Computed values

compound, space group, system, experiment, functional, remark, result
InGaAl2Sb4 (indium gallium aluminum antimonide), Amm2, -, -, HSE, -, computed widest gap near the Fermi level 1.064 eV; computed gap between filled and empty levels 1.064 eV
Al2WO6 (aluminum tungsten oxide), P-31m, -, -, TM, -, computed widest gap near the Fermi level 2.400 eV; computed gap between filled and empty levels 2.400 eV
Na2CrF4 (sodium chromium fluoride), P2_1/c, "bromine replacing fluorine (BrF) (3-fold site), substitution level 1/16", -, DD-r²SCANH, -, computed widest gap near the Fermi level 5.998 eV; computed gap between filled and empty levels 5.998 eV; net spin moment of the cell 16 μB; largest spin moment on one atom 3.378 μB
Mg7ZnO8 (magnesium zinc oxide), R-3m, "indium replacing magnesium (InMg) (site 2 of 4), In doping level: 14.3%", -, PBE0, doubtful, computed widest gap near the Fermi level 1.639 eV; net spin moment of the cell 0.125 μB; largest spin moment on one atom 0.051 μB
lanthanum orthovanadate (LaVO4), P2_1/c, "indium replacing vanadium (In_V), substitution level 1/4", "undoped LaVO4 (monoclinic monazite, P21/c): band gap = 3.5 eV (powder)", r²SCAN+D3(BJ)-ATM, doubtful, computed widest gap near the Fermi level 2.114 eV
TiV2MoO10 (titanium vanadium molybdenum oxide), P4, -, -, LC-ωPBE, -, computed widest gap near the Fermi level 7.959 eV; computed gap between filled and empty levels 7.959 eV
CdHgZn2Se4 (cadmium mercury zinc selenide), P-42m, -, -, AK13, -, computed widest gap near the Fermi level 1.598 eV; computed gap between filled and empty levels 1.598 eV
CIn2O7Ta2, P1, intermediate pair, -, optPBE-vdW, doubtful, computed widest gap near the Fermi level 0.883 eV
AlB2N2P, I-4m2, -, -, GGA-PBEsol, -, computed widest gap near the Fermi level 0.838 eV; computed gap between filled and empty levels 0.838 eV
PbSeTeZn, -, "indium replacing lead (InPb) in a sheet, substitution level 1/9", -, HSE, -, computed widest gap near the Fermi level 0.839 eV; computed gap between filled and empty levels 0.710 eV; net spin moment of the cell 1 μB; largest spin moment on one atom 0.168 μB
SSe4Te3Zn8, Pm, "neutral zinc vacancy (VZn) (site 6 of 8), 32-site supercell", -, r²SCAN+SOC, -, computed widest gap near the Fermi level 1.361 eV; computed gap between filled and empty levels 0.000 eV
RbS2Sb, P-1, -, -, mBJ, -, computed widest gap near the Fermi level 2.643 eV; computed gap between filled and empty levels 2.643 eV
Cl5Cs2ISn2, Amm2, "selenium replacing chlorine (SeCl) (site 1 of 3), substitution level 1/20", -, GGA-PBEsol, doubtful, computed widest gap near the Fermi level 0.499 eV
InLaPo2, Amm2, "neutral indium-on-lanthanum antisite (InLa), 24-site supercell", -, HSE, -, computed widest gap near the Fermi level 0.257 eV; computed gap between filled and empty levels 0.000 eV
distrontium stannate (Sr2SnO4), P4_2/ncm, "lead replacing tin (PbSn), substitution level 1/4", "undoped Sr2SnO4 (Cmce): optical gap = 4.6 eV (roughly, at an unstated temperature, by optical absorption)", HISS, -, computed widest gap near the Fermi level 4.709 eV; computed gap between filled and empty levels 4.709 eV
HgPb2Br4, C2/m, "neutral Pb vacancy, 35-atom cell", -, r²SCAN, -, computed widest gap near the Fermi level 1.820 eV; computed gap between filled and empty levels 1.820 eV
iron(III) phosphate (FePO4), P-1, "neutral hydrogen interstitial defect (H_i), 36-site supercell", -, r²SCAN, -, computed widest gap near the Fermi level 2.015 eV; computed gap between filled and empty levels 0.000 eV
Ga6AlN7, I-4m2, -, -, r²SCAN, -, computed widest gap near the Fermi level 2.442 eV; computed gap between filled and empty levels 2.442 eV
PbSnSe2 (lead tin selenide), P-1, "neutral selenium vacancy (VSe) (next to 4 Pb and 2 Sn), 32-site supercell", -, HSE, -, computed widest gap near the Fermi level 0.403 eV; computed gap between filled and empty levels 0.403 eV
SrCuBiSe3 (strontium copper bismuth selenide), P-1, -, -, DD-r²SCANH, -, computed widest gap near the Fermi level 1.488 eV; computed gap between filled and empty levels 1.488 eV
TeS, P212121, "I substituting for Te (site 2 of 2), 1 in 16", -, HSE06+D3(BJ), -, computed widest gap near the Fermi level 0.865 eV; computed gap between filled and empty levels 0.000 eV
Al6AsP3Sb2, Pm, "neutral arsenic-on-antimony antisite (AsSb) (site 1 of 2), 24-site supercell", -, mBJ, -, computed widest gap near the Fermi level 1.440 eV; computed gap between filled and empty levels 1.440 eV
AsNbO4, Pc, "neutral O vacancy (site 1 of 4), 24-atom cell", -, HSE, -, computed widest gap near the Fermi level 1.868 eV; computed gap between filled and empty levels 1.868 eV
InGa5S6, P3m1, "Pb substituting for In, 1 in 4", -, HSE06+D3(BJ), doubtful, computed widest gap near the Fermi level 0.707 eV; net spin moment of the cell 0.500 μB; largest spin moment on one atom 0.118 μB
Li2O, Fm-3m, -, band gap = 8.0 eV, PBE0, -, computed widest gap near the Fermi level 7.369 eV; computed gap between filled and empty levels 7.369 eV
MgS3Te3Zn5, P3m1, "arsenic replacing sulfur (AsS) (site 1 of 3), substitution level 1/9", -, TASK, -, computed widest gap near the Fermi level 1.614 eV; computed gap between filled and empty levels 0.000 eV
BaSnNb2O8 (barium tin niobium oxide), P-1, "neutral oxygen vacancy (VO) (site 1 of 3), 36-site supercell", -, RS-DDH, -, computed widest gap near the Fermi level 5.120 eV; computed gap between filled and empty levels 5.120 eV
HfZrS2Se2, -, sheet, -, HISS+SOC, -, computed widest gap near the Fermi level 1.776 eV; computed gap between filled and empty levels 1.776 eV
KZnP (potassium zinc phosphide), P-6m2, "mercury replacing zinc (HgZn), Hg doping level: 7.14%", -, TPSSh, "doubtful: the k-mesh, or the interpolation on it, may be too coarse", computed widest gap near the Fermi level 1.415 eV; computed gap between filled and empty levels 1.415 eV
Zr3TiS8 (zirconium titanium sulfide), -, sheet, -, HISS, -, computed widest gap near the Fermi level 2.012 eV; computed gap between filled and empty levels 2.012 eV
F3MgTl fluoroperovskite, -, "cadmium replacing thallium (CdTl), substitution level 1/8", -, r²SCAN0, -, computed widest gap near the Fermi level 2.370 eV; computed gap between filled and empty levels 2.369 eV; net spin moment of the cell 1 μB; largest spin moment on one atom 0.531 μB
potassium chromite (KCrO2), C2/m, -, -, HSE, -, computed widest gap near the Fermi level 4.765 eV; computed gap between filled and empty levels 4.765 eV; largest spin moment on one atom 2.873 μB